PBEsol gives TaMo2B6 [R-3m] an average linear thermal expansion coefficient at room temperature of 6.206 ppm/°C, a thermodynamic Grüneisen parameter γ_th at room temperature of 1.832, a heat capacity at room temperature under constant pressure of 152.37 J/(mol K) and an entropy (298.15 K) of 140.76 J/(mol K).
PBEsol gives antifluorite Mg2Ge [Fm-3m] an average linear thermal expansion coefficient at room temperature of 15.36 ppm/°C, a thermodynamic Grüneisen parameter γ_th at room temperature of 1.375, a heat capacity at room temperature under constant pressure of 70.65 J/(mol K) and an entropy (298.15 K) of 88.83 J/(mol K). Experiment gives it a linear thermal expansion coefficient of 15 10⁻⁶/K (300 K, quoted from Chung et al.), a Grüneisen parameter of 1.38 (high-temperature value, thermal expansion), a heat capacity of 16.62 cal/(mol K) (298 K) and a standard entropy of 20.67 cal/(mol K) (298 K).
PBEsol predicts that ordered CaTe0.5Se0.5 [P4/mmm] has an average linear thermal expansion coefficient at room temperature of 16.54 ppm/°C, a thermodynamic Grüneisen parameter γ_th at room temperature of 1.600, a heat capacity at room temperature under constant pressure of 49.12 J/(mol K) and an entropy (298.15 K) of 77.12 J/(mol K).
LDA gives rocksalt KF an average linear thermal expansion coefficient at room temperature of 25.69 ppm/°C, a thermodynamic Grüneisen parameter γ_th at room temperature of 1.524, a heat capacity at room temperature under constant pressure of 48.28 J/(mol K) and an entropy (298.15 K) of 61.94 J/(mol K). As measured, KF (Fm-3m) has a linear thermal expansion coefficient of 30 10⁻⁶/K, a Grüneisen parameter of 1.52 (295 K, quoted experimental value), a heat capacity of 49 J/(mol K) (300 K) and a standard entropy of 66.6 J/(mol K) (298 K).
PBEsol predicts that MgSc3B8 [P6/mmm] has an average linear thermal expansion coefficient at room temperature of 6.085 ppm/°C, a thermodynamic Grüneisen parameter γ_th at room temperature of 1.236, a heat capacity at room temperature under constant pressure of 195.7 J/(mol K) and an entropy (298.15 K) of 134.6 J/(mol K).
PBEsol gives rutile SnO2 an average linear thermal expansion coefficient at room temperature of 3.737 ppm/°C, a thermodynamic Grüneisen parameter γ_th at room temperature of 0.817, a heat capacity at room temperature under constant pressure of 56.64 J/(mol K) and an entropy (298.15 K) of 55.20 J/(mol K). Experimentally, it has a linear thermal expansion coefficient of 3.4 10⁻⁶/K (rutile), a Grüneisen parameter of 0.88, a heat capacity of 52.6 J/(mol K) (cassiterite, 298.15 K) and a standard entropy of 49.04 J/(mol K) (298.15 K).
PBEsol predicts that YCo3B2 [P6/mmm] has an average linear thermal expansion coefficient at room temperature of 7.587 ppm/°C, a thermodynamic Grüneisen parameter γ_th at room temperature of 1.555, a heat capacity at room temperature under constant pressure of 126.54 J/(mol K) and an entropy (298.15 K) of 131.16 J/(mol K).
PBEsol gives xenotime-type LuPO4 an average linear thermal expansion coefficient at room temperature of 4.530 ppm/°C, a linear thermal expansion coefficient perpendicular to the c axis at room temperature of 4.163 ppm/°C, a linear expansion coefficient α_∥c at room temperature of 5.265 ppm/°C, a thermodynamic Grüneisen parameter γ_th at room temperature of 0.858, a heat capacity at room temperature under constant pressure of 100.98 J/(mol K) and an entropy (298.15 K) of 99.42 J/(mol K). Experimentally, it has a linear thermal expansion coefficient of 6.44 10⁻⁶/K (zircon, 298 to 1273 K, average over axes, high-temperature XRD), a linear thermal expansion coefficient of 6 10⁻⁶/K (in the basal plane, 298 to 1273 K, high-temperature powder XRD), a linear thermal expansion coefficient of 7.25 10⁻⁶/K (zircon, along c, 298 to 1273 K, high-temperature XRD), a heat capacity of 99.72 J/(mol K) (298.15 K, fit to adiabatic and drop calorimetry) and a standard entropy of 99.72 J/(mol K) (298.15 K, adiabatic calorimetry).
PBEsol predicts that rocksalt TaC [Fm-3m] has an average linear thermal expansion coefficient at room temperature of 5.420 ppm/°C, a thermodynamic Grüneisen parameter γ_th at room temperature of 2.007, a heat capacity at room temperature under constant pressure of 37.40 J/(mol K) and an entropy (298.15 K) of 41.78 J/(mol K). In experiments on TaC (Fm-3m), the linear thermal expansion coefficient is 6.7 10⁻⁶/K (ceramic, mean up to this temperature), the heat capacity is 8.76 cal/(mol K) (298.15 K, low-temperature calorimetry) and the standard entropy is 42.373 J/(mol K) (single crystal, 298.15 K).
PBEsol predicts that zincblende ZnS [F-43m] has an average linear thermal expansion coefficient at room temperature of 6.492 ppm/°C, a thermodynamic Grüneisen parameter γ_th at room temperature of 0.799, a heat capacity at room temperature under constant pressure of 45.12 J/(mol K) and an entropy (298.15 K) of 58.46 J/(mol K). Experimentally, ZnS (F-43m) has a linear thermal expansion coefficient of 6.2 10⁻⁶/K (zincblende, 300 K), a Grüneisen parameter of -0.14 (zincblende, low-temperature limit, from thermal expansion), a heat capacity of 45.19 J/(mol K) (sphalerite, 298.15 K) and a standard entropy of 57.7 J/(mol K) (sphalerite, 298.15 K).
PBEsol gives NaCl-type BaO an average linear thermal expansion coefficient at room temperature of 15.18 ppm/°C, a thermodynamic Grüneisen parameter γ_th at room temperature of 1.886, a heat capacity at room temperature under constant pressure of 48.28 J/(mol K) and an entropy (298.15 K) of 73.30 J/(mol K). In the lab, it shows a linear thermal expansion coefficient of 17.8 10⁻⁶/K (B1, 293 to 1148 K), a Grüneisen parameter of 1.56, a heat capacity of 47.78 J/(mol K) and a standard entropy of 72 J/(mol K) (298.15 K).
PBE gives delta′-LiAl3 [Pm-3m] an average linear thermal expansion coefficient at room temperature of 19.07 ppm/°C, a thermodynamic Grüneisen parameter γ_th at room temperature of 1.607, a heat capacity at room temperature under constant pressure of 92.64 J/(mol K) and an entropy (298.15 K) of 99.92 J/(mol K).
PBEsol predicts that ordered Zn0.75Hg0.25Te [P-43m] has an average linear thermal expansion coefficient at room temperature of 7.822 ppm/°C, a thermodynamic Grüneisen parameter γ_th at room temperature of 0.833, a heat capacity at room temperature under constant pressure of 48.62 J/(mol K) and an entropy (298.15 K) of 87.84 J/(mol K).
PET-OMAD-S (machine-learned potential) predicts that In3BP4 [P-43m] has an average linear thermal expansion coefficient at room temperature of 5.177 ppm/°C, a thermodynamic Grüneisen parameter γ_th at room temperature of 0.743, a heat capacity at room temperature under constant pressure of 172.32 J/(mol K) and an entropy (298.15 K) of 219.44 J/(mol K).
PBEsol gives B2 RuAl an average linear thermal expansion coefficient at room temperature of 7.833 ppm/°C, a thermodynamic Grüneisen parameter γ_th at room temperature of 1.823, a heat capacity at room temperature under constant pressure of 45.86 J/(mol K) and an entropy (298.15 K) of 50.82 J/(mol K).
PBEsol predicts that BaAlSiH [P3m1] has an average linear thermal expansion coefficient at room temperature of 11.42 ppm/°C, a thermodynamic Grüneisen parameter γ_th at room temperature of 1.135, a heat capacity at room temperature under constant pressure of 74.36 J/(mol K) and an entropy (298.15 K) of 95.80 J/(mol K).
PET-OMAD-S (machine-learned potential) predicts that rocksalt NaH (remark: doubtful) has an average linear thermal expansion coefficient at room temperature of 46.40 ppm/°C, a thermodynamic Grüneisen parameter γ_th at room temperature of 1.465, a heat capacity at room temperature under constant pressure of 36.72 J/(mol K) and an entropy (298.15 K) of 39.30 J/(mol K). When it is measured, the linear thermal expansion coefficient is 64 10⁻⁶/K (300 to 673 K), the heat capacity is 36.4 J/(mol K) (298.15 K, evaluated compilation) and the standard entropy is 40 J/(mol K) (298.15 K, evaluated compilation).
PET-OMAD-S (machine-learned potential) gives ordered GaSb0.25P0.75 [P-43m] an average linear thermal expansion coefficient at room temperature of 5.832 ppm/°C, a thermodynamic Grüneisen parameter γ_th at room temperature of 0.716, a heat capacity at room temperature under constant pressure of 45.22 J/(mol K) and an entropy (298.15 K) of 59.76 J/(mol K).
PBEsol gives CsCl-type CaCd an average linear thermal expansion coefficient at room temperature of 20.43 ppm/°C, a thermodynamic Grüneisen parameter γ_th at room temperature of 1.452, a heat capacity at room temperature under constant pressure of 50.76 J/(mol K) and an entropy (298.15 K) of 89.62 J/(mol K).
PBEsol predicts that rock-salt ScBi [Fm-3m] has an average linear thermal expansion coefficient at room temperature of 12.22 ppm/°C, a thermodynamic Grüneisen parameter γ_th at room temperature of 1.561, a heat capacity at room temperature under constant pressure of 49.12 J/(mol K) and an entropy (298.15 K) of 81.28 J/(mol K).
PBEsol gives chalcopyrite CuAlS2 [I-42d] an average linear thermal expansion coefficient at room temperature of 6.307 ppm/°C, a thermodynamic Grüneisen parameter γ_th at room temperature of 0.853, a heat capacity at room temperature under constant pressure of 86.84 J/(mol K) and an entropy (298.15 K) of 107.00 J/(mol K).
PBEsol gives rock-salt TiN [Fm-3m] (at 2.5 GPa) an average linear thermal expansion coefficient at room temperature of 6.364 ppm/°C, a thermodynamic Grüneisen parameter γ_th at room temperature of 1.808, a heat capacity at room temperature under constant pressure of 37.02 J/(mol K) and an entropy (298.15 K) of 29.30 J/(mol K). As measured, TiN (Fm-3m) at ambient pressure has a linear thermal expansion coefficient of 9.3 10⁻⁶/K (293 to 1273 K), a heat capacity of 8.86 cal/(mol K) (298.15 K, low-temperature calorimetry) and a standard entropy of 30.3 J/(mol K) (298 K).
LDA predicts that zincblende BeSe has an average linear thermal expansion coefficient at room temperature of 6.515 ppm/°C, a thermodynamic Grüneisen parameter γ_th at room temperature of 0.836, a heat capacity at room temperature under constant pressure of 39.18 J/(mol K) and an entropy (298.15 K) of 42.58 J/(mol K).
PBEsol predicts that face-centered tetragonal In (at 2 GPa) has an average linear thermal expansion coefficient at room temperature of 22.54 ppm/°C, a thermodynamic Grüneisen parameter γ_th at room temperature of 2.192, a heat capacity at room temperature under constant pressure of 26.07 J/(mol K) and an entropy (298.15 K) of 54.97 J/(mol K). In experiments on In (I4/mmm) at ambient pressure, the linear thermal expansion coefficient is 32.1 10⁻⁶/K (polycrystal, 298 K, CRC Handbook value) and the Grüneisen parameter is 2.24 (at normal volume (V/V0 = 1)). In experiments on In (body-centred tetragonal, I4/mmm) at ambient pressure, the heat capacity is 27.4 J/(mol K) (293 K). In experiments on In (face-centred tetragonal, I4/mmm) at ambient pressure, the standard entropy is 57.65 J/(mol K) (298 K).
PET-OMAD-S (machine-learned potential) predicts that L12 PtAu3 [Pm-3m] has an average linear thermal expansion coefficient at room temperature of 12.96 ppm/°C, a thermodynamic Grüneisen parameter γ_th at room temperature of 2.942, a heat capacity at room temperature under constant pressure of 100.96 J/(mol K) and an entropy (298.15 K) of 179.52 J/(mol K).
LDA gives B2 MgAg [Pm-3m] an average linear thermal expansion coefficient at room temperature of 19.51 ppm/°C, a thermodynamic Grüneisen parameter γ_th at room temperature of 2.077, a heat capacity at room temperature under constant pressure of 49.18 J/(mol K) and an entropy (298.15 K) of 74.10 J/(mol K). When it is measured, the linear thermal expansion coefficient is 21 10⁻⁶/K (293 K) and the heat capacity is 48.8 J/(mol K) (290 to 373 K, mean over 17-100 C).
PET-OMAD-S (machine-learned potential) gives ZrNi2Si2 [Fmmm] an average linear thermal expansion coefficient at room temperature of 10.98 ppm/°C, a thermodynamic Grüneisen parameter γ_th at room temperature of 2.022, a heat capacity at room temperature under constant pressure of 111.15 J/(mol K) and an entropy (298.15 K) of 125.35 J/(mol K).
LDA gives cubic ZnTe an average linear thermal expansion coefficient at room temperature of 7.073 ppm/°C, a thermodynamic Grüneisen parameter γ_th at room temperature of 0.826, a heat capacity at room temperature under constant pressure of 48.12 J/(mol K) and an entropy (298.15 K) of 79.82 J/(mol K). Experimentally, it has a linear thermal expansion coefficient of 8.2 10⁻⁶/K (300 K), a Grüneisen parameter of 0.07 (zincblende, low-temperature limit, from thermal expansion), a heat capacity of 51 J/(mol K) (sphalerite, 298 K) and a standard entropy of 18.68 cal/(mol K) (zincblende, 298 K).
PET-OMAD-S (machine-learned potential) predicts that TaTi2B6 [R-3m] has an average linear thermal expansion coefficient at room temperature of 6.118 ppm/°C, a thermodynamic Grüneisen parameter γ_th at room temperature of 1.487, a heat capacity at room temperature under constant pressure of 139.05 J/(mol K) and an entropy (298.15 K) of 100.17 J/(mol K).
PBEsol predicts that BeAlNi2 [Fm-3m] has an average linear thermal expansion coefficient at room temperature of 11.16 ppm/°C, a thermodynamic Grüneisen parameter γ_th at room temperature of 1.730, a heat capacity at room temperature under constant pressure of 87.88 J/(mol K) and an entropy (298.15 K) of 92.00 J/(mol K).
PBE predicts that fcc Rh has an average linear thermal expansion coefficient at room temperature of 8.768 ppm/°C, a thermodynamic Grüneisen parameter γ_th at room temperature of 2.334, a heat capacity at room temperature under constant pressure of 25.03 J/(mol K) and an entropy (298.15 K) of 32.52 J/(mol K). As measured, Rh (Fm-3m) has a linear thermal expansion coefficient of 8.3 10⁻⁶/K (mean coefficient), a Grüneisen parameter of 2.26 (at normal volume (V/V0 = 1)), a heat capacity of 24.7 J/(mol K) (fcc, 298 K) and a standard entropy of 7.53 cal/(mol K) (fcc).
PBEsol predicts that B4As3N [P-43m] has an average linear thermal expansion coefficient at room temperature of 4.449 ppm/°C, a thermodynamic Grüneisen parameter γ_th at room temperature of 0.965, a heat capacity at room temperature under constant pressure of 129.60 J/(mol K) and an entropy (298.15 K) of 107.12 J/(mol K).